First-principles data

Al₄Mn₃ (I4/mmm); revTPSS (remark: the magnetic order is undecided); maximum local moment m_max 0.99 Bohr magnetons; magnetic polarization J 0.07 T; magnitude of the spin polarization at the Fermi level 31 %; energy of the lowest non-ferromagnetic order relative to the ferromagnetic state 4 meV per magnetic atom
barium uranate(IV) (Pnma); r²SCAN (remark: the magnetic order is undecided); maximum local moment m_max 1.65 Bohr magnetons; magnetic polarization J 0.27 T
Ag₂CrF₈ (P1̄); r²SCAN; maximum local moment m_max 1.41 Bohr magnetons; magnetic polarization J 0.00 T; energy of the lowest non-ferromagnetic order relative to the ferromagnetic state -63 meV per magnetic atom
CrF3 (R-3c); r²SCAN+U; maximum local moment m_max 2.40 Bohr magnetons; magnetic polarization J 0.00 T; energy of the lowest non-ferromagnetic order relative to the ferromagnetic state -7 meV per magnetic atom [measured: ordered moment = 3 μB (for Cr, 4.2 K)]
Mn₃NTa₃ (I4₁md); r²SCAN (remark: the magnetic order is undecided); maximum local moment m_max 3.09 Bohr magnetons; magnetic polarization J 0.32 T; magnitude of the spin polarization at the Fermi level 22 %; energy of the lowest non-ferromagnetic order relative to the ferromagnetic state -60 meV per magnetic atom
In₂₆LiP₂₆W (F4̄3m); r²SCAN+rVV10; maximum local moment m_max 3.08 Bohr magnetons; magnetic polarization J 0.00 T; energy of the lowest non-ferromagnetic order relative to the ferromagnetic state -6 meV per magnetic atom
As₂CePd₃ (C2/m); r²SCAN (remark: the magnetic order is undecided); maximum local moment m_max 0.95 Bohr magnetons; magnetic polarization J 0.00 T; magnitude of the spin polarization at the Fermi level 0.00 %
CaAgCoF6 (Pca21); r²SCAN+U (remark: the magnetic order is undecided); maximum local moment m_max 2.63 Bohr magnetons; magnetic polarization J 0.00 T; energy of the lowest non-ferromagnetic order relative to the ferromagnetic state -33 meV per magnetic atom
Mo2Mn6C3 (P-3m1); r²SCAN; maximum local moment m_max 3.16 Bohr magnetons; magnetic polarization J 0.57 T; magnitude of the spin polarization at the Fermi level 11 %; energy of the lowest non-ferromagnetic order relative to the ferromagnetic state -48.3 meV per magnetic atom
InLa₂NiO₆ (P2₁/c); r²SCAN (remark: the magnetic order is undecided); maximum local moment m_max 0.92 Bohr magnetons; magnetic polarization J 0.09 T; energy of the lowest non-ferromagnetic order relative to the ferromagnetic state 0.0 meV per magnetic atom
NiO₄₈P₁₆Sn₄Zn₃ (P1); r²SCAN (remark: the magnetic order is undecided); maximum local moment m_max 1.70 Bohr magnetons; magnetic polarization J 0.02 T; energy of the lowest non-ferromagnetic order relative to the ferromagnetic state 0.0 meV per magnetic atom
Mn₂Mo₂Ru₄SbTiZn₂ (I4/mmm); r²SCAN; maximum local moment m_max 2.94 Bohr magnetons; magnetic polarization J 0.00 T; magnitude of the spin polarization at the Fermi level 0.00 %; energy of the lowest non-ferromagnetic order relative to the ferromagnetic state -6.3 meV per magnetic atom
Co₂In₃ (C2/m); r²SCAN; maximum local moment m_max 1.52 Bohr magnetons; magnetic polarization J 0.00 T; magnitude of the spin polarization at the Fermi level 0.00 %; energy of the lowest non-ferromagnetic order relative to the ferromagnetic state -61 meV per magnetic atom
FeIrO₈Sr₄ (Cmmm); r²SCAN (remark: the magnetic order is undecided); maximum local moment m_max 3.80 Bohr magnetons
paramontroseite vanadium(IV) oxide; r²SCAN; maximum local moment m_max 0.79 Bohr magnetons; magnetic polarization J 0.36 T; energy of the lowest non-ferromagnetic order relative to the ferromagnetic state 9.3 meV per magnetic atom
FePdPt (P4mm); r²SCAN (remark: the magnetic order is undecided); maximum local moment m_max 3.33 Bohr magnetons; magnetic polarization J 1.06 T; magnitude of the spin polarization at the Fermi level 54 %; energy of the lowest non-ferromagnetic order relative to the ferromagnetic state 1 meV per magnetic atom
CrV (Pm3̄m); r²SCAN; maximum local moment m_max 1.69 Bohr magnetons; magnetic polarization J 0.33 T; magnitude of the spin polarization at the Fermi level 66 %
Ta3Fe2Si (C2/m); r²SCAN (remark: the magnetic order is undecided); maximum local moment m_max 2.45 Bohr magnetons; magnetic polarization J 0.00 T; magnitude of the spin polarization at the Fermi level 0.00 %; energy of the lowest non-ferromagnetic order relative to the ferromagnetic state -17 meV per magnetic atom
Al₂GaMn₃ (Cmmm); r²SCAN; maximum local moment m_max 3.30 Bohr magnetons; magnetic polarization J 0.00 T; magnitude of the spin polarization at the Fermi level 0.00 %; energy of the lowest non-ferromagnetic order relative to the ferromagnetic state -50 meV per magnetic atom
CoPd₈ (I4/mmm); r²SCAN; maximum local moment m_max 2.36 Bohr magnetons; magnetic polarization J 0.42 T; magnitude of the spin polarization at the Fermi level 48 %; energy of the lowest non-ferromagnetic order relative to the ferromagnetic state 63 meV per magnetic atom
layered Li₂MnO₃; r²SCAN+U (remark: the magnetic order is undecided); maximum local moment m_max 2.61 Bohr magnetons; magnetic polarization J 0.00 T; energy of the lowest non-ferromagnetic order relative to the ferromagnetic state 0.0 meV per magnetic atom [measured: ordered moment = 2.345 μB (for Mn, 6 K, neutron powder diffraction)]
Mo₂N₅Y (P1̄); r²SCAN; maximum local moment m_max 0.23 Bohr magnetons; magnetic polarization J 0.00 T; magnitude of the spin polarization at the Fermi level 0.00 %; energy of the lowest non-ferromagnetic order relative to the ferromagnetic state -9 meV per magnetic atom
Mn3AlB (Pm-3m); r²SCAN; maximum local moment m_max 2.96 Bohr magnetons; magnetic polarization J 1.67 T; magnitude of the spin polarization at the Fermi level 21 %; energy of the lowest non-ferromagnetic order relative to the ferromagnetic state 57 meV per magnetic atom
FeI (F4̄3m); r²SCAN+U+rVV10; maximum local moment m_max 2.77 Bohr magnetons; magnetic polarization J 0.00 T; energy of the lowest non-ferromagnetic order relative to the ferromagnetic state -25 meV per magnetic atom
Cu2NiO3 (P-1); r²SCAN+U; maximum local moment m_max 1.65 Bohr magnetons; magnetic polarization J 0.00 T; energy of the lowest non-ferromagnetic order relative to the ferromagnetic state -46 meV per magnetic atom
Ti2ON (P4/mmm); r²SCAN (remark: the magnetic order is undecided); maximum local moment m_max 0.35 Bohr magnetons; magnetic polarization J 0.00 T; magnitude of the spin polarization at the Fermi level 0.00 %; energy of the lowest non-ferromagnetic order relative to the ferromagnetic state -3 meV per magnetic atom
FeGaMgNiO₅ (Cm); r²SCAN+U; maximum local moment m_max 3.66 Bohr magnetons; magnetic polarization J 0.25 T; energy of the lowest non-ferromagnetic order relative to the ferromagnetic state -132 meV per magnetic atom
Ti4CoIr (C2/m); r²SCAN; maximum local moment m_max 1.37 Bohr magnetons; magnetic polarization J 0.10 T; magnitude of the spin polarization at the Fermi level 7 %; energy of the lowest non-ferromagnetic order relative to the ferromagnetic state 13 meV per magnetic atom
Bi₂LuV (R3̄m); r²SCAN+rVV10; maximum local moment m_max 2.50 Bohr magnetons; magnetic polarization J 0.00 T; magnitude of the spin polarization at the Fermi level 0.00 %; energy of the lowest non-ferromagnetic order relative to the ferromagnetic state -15 meV per magnetic atom
Co4Pd3 (I4/mmm); revTPSS; maximum local moment m_max 1.90 Bohr magnetons; magnetic polarization J 1.09 T; magnitude of the spin polarization at the Fermi level 60 %; energy of the lowest non-ferromagnetic order relative to the ferromagnetic state 11 meV per magnetic atom
BiIn2O5 (C2/c); r²SCAN (remark: the magnetic order is undecided); maximum local moment m_max 0.08 Bohr magnetons; magnetic polarization J 0.04 T; magnitude of the spin polarization at the Fermi level 18 %
BrCuHO (P1̄); r²SCAN+rVV10; maximum local moment m_max 0.61 Bohr magnetons; magnetic polarization J 0.00 T; energy of the lowest non-ferromagnetic order relative to the ferromagnetic state -12 meV per magnetic atom